Simulation summary

- stannite Cu2MnSnS4 (I-42m), -0.5% uniaxial strain along [001]: PBEsol density of states within about 0.2 eV of the Fermi level 0.157 states/eV per atom, spin polarisation near the Fermi level 26.52 %, largest spin moment on one atom 3.985 μB, energy relative to the unstrained cell 0.081 meV/atom, uniaxial stress, positive in tension -0.221 GPa [observed: unstrained Cu2MnSnS4 (I-42m): ordered moment = 4.28 μB (single crystal, for Mn, 2 K, single-crystal neutron diffraction)]
- Ta2Nb3Ti2 (R-3m), on the lattice of Ta2W3Ti2: r²SCAN density of states within about 0.2 eV of the Fermi level 1.550 states/eV per atom
- CuPt$_{4}$ (I4/m, #87), -0.8% biaxial strain in the (001) plane: r²SCAN+SOC density of states within about 0.2 eV of the Fermi level 1.081 states/eV per atom, energy relative to the unstrained cell 1.249 meV/atom, mean in-plane stress, positive in tension -1.709 GPa
- Hf$_{3}$Ti$_{2}$In (0 1 0) surface (Cmmm, #65), 13.2 Å film: r²SCAN density of states within about 0.2 eV of the Fermi level 1.519 states/eV per atom
- 2H-tantalum diselenide, -0.8% uniaxial strain along [1-100]: TM density of states within about 0.2 eV of the Fermi level 0.801 states/eV per atom
- ScZrGa (I4mm, #107): HSE12 density of states within about 0.2 eV of the Fermi level 0.468 states/eV per atom, mean Fermi velocity 4.717 10⁵ m/s
- intermetallic MgHfRh4Zn2 (P4/mmm): PBEsol density of states within about 0.2 eV of the Fermi level 0.363 states/eV per atom, shear modulus (Hill average) 79.15 GPa, Young's modulus (Hill average) 207.1 GPa, elastic constant C11 300.2 GPa, elastic constant C12 99.39 GPa, elastic constant C13 142.2 GPa
- Lu2Mg (P63/mmc): SG4 density of states within about 0.2 eV of the Fermi level 1.184 states/eV per atom